First-principles data

## calcite-type aluminium orthoborate
fully quasi-harmonic phonons in HSE06 (with r2SCAN's k-mesh correction) results
full-QHA orientation-averaged linear expansion coefficient α_L at 300 K with the HSE06 hybrid functional: 5.5 ×10⁻⁶ K⁻¹

## Ga1 Ge1 Te2 Y4 (space group No. 10)
r2SCAN+rVV10 results
remark: metallic, and in good metals electrons carry most of the heat
bulk-to-shear modulus ratio: 2.36
v_l: 4.18 km/s
transverse elastic wave velocity v_t: 2.18 km/s
average elastic wave velocity v_m: 2.44 km/s
Debye temperature: 241 K
theoretical minimum κ_L: 0.52 W/mK

## Al12 Mg1 Y4 (space group No. 229)
r²SCAN results
per-atom electron population of the occupied Y(4d) states: 2.4
Y 4d-band center vs. E_F (occupied states): -2.20 eV
per-atom electron population of the occupied Al(3p) states: 2.2
Al 3p-band center vs. E_F (occupied states): -3.19 eV

## NiAl(110) on an YAlO₃(100) substrate
r2SCAN+rVV10 results
separation between the metal and substrate slabs: 1.89 Å

## (110) Fe3 Pd1 surface (space group No. 225)
RPBE results
DFT (RPBE) adsorption energy for O*: -0.628 eV

## Cu3 Zn1 Zr8 (space group No. 123)
r²SCAN results
theoretical VBM–CBM gap: 0.0 eV

## HP-bismuth trioxide (space group No. 159)
r²SCAN results
bulk modulus B_0: 42 GPa
lab value: bulk modulus = 32.8 GPa (equation of state from high-pressure diffraction)

## TiCo4Cu (space group F-43m)
rev-vdW-DF2 results
density of states N(E) averaged over approximately E_F ± 0.2 eV: 1.386 states/eV per atom
spin polarization near E_F: -60.95 %
largest atomic spin magnetic moment: 1.085 μB

## (010) La1 Sb6 Y5 surface (space group No. 12), 19.6 Å thick film
r²SCAN results
workfunction: 4.0 eV

## B1 Mg1 Rh3 (space group No. 221)
r²SCAN results
color coordinate L*: 83
CIE a*: -3
b* coordinate in CIELAB colour space: 2
colour coordinate C* (CIELAB): 4

## Tutton salt Tl₂Mg(SO₄)₂·6H₂O
r²SCAN results
sulfur electric field gradient (V_zz): -0.73 ×10²¹ V/m²
(V_xx − V_yy)/V_zz at the S site: 0.67
S quadrupolar coupling constant C_Q (absolute value): 1.23 MHz
max. NQR freq. (S): 0.660 MHz

## In3 Ru1 (space group No. 136)
B3LYP results
theoretical direct gap E_g^dir: 1.33 eV

## C2 Mo2 Si1 Ti1 (space group No. 194)
PBEsol results
electrical resistivity at 300 K: 71 μΩ-cm

## film of PtGe₂(110) [Pnnm] on B₆P(101̄1) [R3̄m]
r2SCAN+rVV10 results
minimum atom–atom distance between film and substrate: 1.97 Å
interface dipole: -1.29 eV

## Fe1 Hf4 Ir3 (space group No. 139)
PBEsol+DMFT results
largest lasting magnetic moment of any d shell in the paramagnetic regime: 1.208 μB
largest instantaneous d-shell magnetic moment: 1.965 μB
mass enhancement m*/m: 2.061

## In1 O6 Ta1 V1 (space group No. 15)
r2SCAN+U results
bulk modulus B_0: 181 GPa